Calculated properties

Compound, Symmetry, System, measured, Functional, Remark, Result
AgBi2CuO2Se2, #115, p-type transport, -, HSE06+SOC, -, Seebeck coefficient at 600 K (doping 1e+18 per cm³) 705 μV/K; Seebeck coefficient at 600 K (doping 1e+19 per cm³) 509 μV/K; Seebeck coefficient at 600 K (doping 1e+20 per cm³) 316 μV/K; Seebeck coefficient at 600 K (doping 1e+21 per cm³) 146 μV/K
LaAg2Au2, Immm, -, -, hybrid DFT (HSE06), -, density of states within about 0.4 eV of the Fermi level 0.364 states/eV per atom; highest zone-centre vibration of the computed cell 183.2 cm⁻¹
AgScS2, #227, -, -, DFT (r2SCAN), -, net moment 0.00 μB/atom
Zr2MnPt3Si4, #115, -, -, r2SCAN+SOC, -, "orbital moments (spins along a, Zr) -0.003 μB; orbital moments (spins along a, Mn) 0.051 μB"
HgW2SeS3, #10, -, -, DFT (r2SCAN), -, volume 20.9 Å³/atom
CdHg3Te4, #160, at 0.5 GPa, -, hybrid DFT (HSE06), -, calculated smallest direct gap 0.237 eV
HfNbMoIr, #216, -, -, DFT (r2SCAN), -, elastic constant (C11) 426 GPa; elastic constant (C12) 130 GPa; elastic constant (C44) 87.0 GPa
Ba2MnNbO6, Fm-3m, spins alternating (001) planes, -, r2SCAN+rVV10, doubtful: it includes the strain energy of another functional's geometry, energy relative to the ferromagnetic start -70.67 meV per Mn atom
Sc6MnAl2, #189, -, -, DFT (r2SCAN), "metallic, and in good metals electrons carry most of the heat", bulk over shear modulus 1.94; longitudinal sound speed 5.91 km/s; transverse sound speed 3.27 km/s; mean sound speed 3.64 km/s; Debye temperature 389 K; minimum lattice thermal conductivity 0.89 W/(m K)
OsC3O3I2, C2/m, -, -, r2SCAN+rVV10, -, nearest neighbours (C–O) 1.14 Å; nearest neighbours (Os–C) 1.89 Å; nearest neighbours (Os–I) 2.77 Å
HfCo4Ni, #216, -, -, r2SCAN+SOC, -, "orbital moments (spins along a, Hf) -0.022 μB; orbital moments (spins along a, Co) 0.083 μB; orbital moments (spins along a, Ni) 0.051 μB"
C4H16B5NO11, #1, (001) in-plane biaxial strain of +1.5%, -, HSE12, -, mean electron mass 0.73 m_e
(10-1)-oriented BaV3O8 surface, #11, "terminated by O over V, O, 2 O and VO2", -, r2SCAN+U, -, calculated gap at face 0.95 eV
LaCrO3, #167, (10-10) in-plane biaxial strain of +1.5%, unstrained LaCrO3 (R-3c): volume 11.79 Å³/atom (diffraction), DFT (PBEsol), -, volume 11.4 Å³/atom
Pr2Pd3Ge5, #72, -, -, DFT (r2SCAN), 4f moments left out, net moment 0.00 μB/atom
La2(CN2)3, #167, -, -, DFT (r2SCAN), -, energy above hull 47 meV/atom; cohesive energy 6.28 eV/atom; density 3.10 g/cm³
(10-10)-oriented Mn2TiO6 surface, #162, "terminated by half a plane of MnO2 over half a plane of MnO2 and TiO2, from the bulk band edges", -, r2SCAN+U, -, surface electron affinity 5.53 eV
Ca2Sb2O7, #227, -, -, r2SCAN+rVV10, -, net moment 0.00 μB/atom
La5Rh2O12, C2/m, -, -, DFT (r2SCAN), -, field gradient Vzz (Rh) -9.67 ×10²¹ V/m²; field gradient's asymmetry (Rh) 0.24
PbReO3, #74, -, -, DFT (r2SCAN), -, largest atomic moment 1.22 μB; magnetisation 0.00 T; lead of parallel spins over the best other order -406 meV per magnetic atom
Cu9Ag, #65, -, -, DFT (r2SCAN), -, colour CIELAB (L*) 85; colour CIELAB (a*) 0.00; colour CIELAB (b*) 8; colour CIELAB (C*) 8
(211)-oriented CeCd surface, #123, terminated by CeCd over CeCd, -, DFT (r2SCAN), -, outer atoms move out from slab middle (Cd) -0.25 Å; outer atoms move out from slab middle (Ce) -0.18 Å
MgVO2, #227, -, -, r2SCAN+U and HSE06, -, highest polar longitudinal frequency 657 cm-1
BaSr2CaAg, P4/mmm, -, -, DFT (r2SCAN), -, nearest neighbours (Ca–Ag) 3.04 Å; nearest neighbours (Sr–Ag) 3.15 Å; nearest neighbours (Ba–Sr) 4.38 Å
B6P2AsSb3, #156, (10-10) in-plane biaxial strain of -0.8%, -, PET-MAD-S 1.6 (machine-learned potential), -, lowest optical phonon at the zone centre (negative if imaginary) 64.91 cm⁻¹
LuAgW2O8, #12, -, -, DFT (r2SCAN), -, mean Bader charge (Ag) 0.75 e; mean Bader charge (Lu) 2.32 e; mean Bader charge (W) 3.07 e; mean Bader charge (O) -1.15 e
Fe3ZrO8, #71, -, -, DFT (r2SCAN), -, largest atomic moment 3.20 μB; magnetisation 0.00 T; lead of parallel spins over the best other order -104 meV per magnetic atom
PbTiO3, #11, -, "PbTiO3 (P4mm): Debye temperature 337 K (polycrystal, calorimetric, specific heat)", DFT (r2SCAN), -, highest phonon frequency 868 cm-1; highest longitudinal phonon frequency at gamma 868 cm-1; mean phonon frequency 321 cm-1; Debye temperature of the mean phonon frequency 616 K; widest phonon gap 15 cm-1; zero point energy 59.7 meV/atom
SrTcN3, #15, -, -, DFT (r2SCAN), -, electron density of states mass 6.5 m_e; effective density of conduction states at 300 K 4.2e+20 per cm³; distance to the next conduction band 0.01 eV; hole mass 4.2 m_e; hole density of states mass 4.8 m_e; effective density of valence states at 300 K 2.7e+20 per cm³
CsPaTeO6, #74, -, -, DFT (r2SCAN), -, "electrons per atom (filled shells, Cs 5p) 6.0; band centre from the valence band top (filled shells, Cs 5p) -6.66 eV; electrons per atom (filled shells, Pa 6d) 1.6; band centre from the valence band top (filled shells, Pa 6d) -3.15 eV; electrons per atom (filled shells, Pa 5f) 1.5; band centre from the valence band top (filled shells, Pa 5f) -1.83 eV"
HfO2, #61, p-type transport, -, r2SCAN+SOC, -, Seebeck coefficient at 600 K (doping 1e+18 per cm³) 753 μV/K; Seebeck coefficient at 600 K (doping 1e+19 per cm³) 555 μV/K; Seebeck coefficient at 600 K (doping 1e+20 per cm³) 356 μV/K; Seebeck coefficient at 600 K (doping 1e+21 per cm³) 156 μV/K
fibrous red P, P-1, -, -, r2SCAN+SOC, -, "undoped Seebeck coefficient (best conducting, 900 K) -385 μV/K; undoped Seebeck coefficient (second, 900 K) 431 μV/K; undoped Seebeck coefficient (third, 900 K) 484 μV/K"